First-principles data

CuAgIn2Se4 in I-4, #82 was studied in PBE, where its theoretical bandgap equals 0.00 eV. In the lab, CuAgIn2Se4 (alloy, I-42d) shows a band gap of 1.14 eV (film, optical absorption). Within LDA, FeSi-type RuSi in P213 is found to have a theoretical bandgap of 0.22 eV. In experiments on it, the band gap is 0.26 eV (electrical transport). LiF in P4_2/mnm, #136 was studied in r2SCAN, where its theoretical bandgap equals 8.40 eV. In experiments on LiF (Fm-3m), the band gap is 14.0 eV. CsGeTaS5 in P-1 was studied in HSE06, where its theoretical bandgap equals 1.71 eV. As measured, CsGeTaS5 (triclinic) has a band gap of 1.99 eV. LiBaSb in Pnma, #62 was studied in HSE06+D3, where its theoretical bandgap equals 0.94 eV. Within HSE06@PBE, scheelite-type NaO4I in I4_1/a, #88 (at 6 gigapascals) is found to have a theoretical bandgap of 3.81 eV. Within PBE, Ge3Sn in R3m is found to have a theoretical bandgap of 0.00 eV. Bi2SnTe4 in R-3m was studied in HSE06, where its theoretical bandgap equals 0.64 eV.